First-principles data

## hexagonal FeGe
PBE results
remark: in its own antiferromagnetic order
magnetization M: 0.00 μB/atom
experiment: FeGe (P213): net moment 0.5 μB/atom (on a bulk sample)

## NbW₄ (#12)
r2SCAN results
spectral width of the indefinite-permittivity range: 0.00 eV
absorptive part ε2 of the interband dielectric function averaged from 800 to 2500 nm: 30

## RbTlHg₂Br₆ (#15)
r²SCAN+rVV10 results
mean atomic volume: 35.1 Å3/atom

## SrIrCuSi₂ (#119)
r2SCAN results
ε2 at 3 eV excluding the intraband (Drude) term: 8.9
ε2 at 5 eV excluding the intraband (Drude) term: 6.0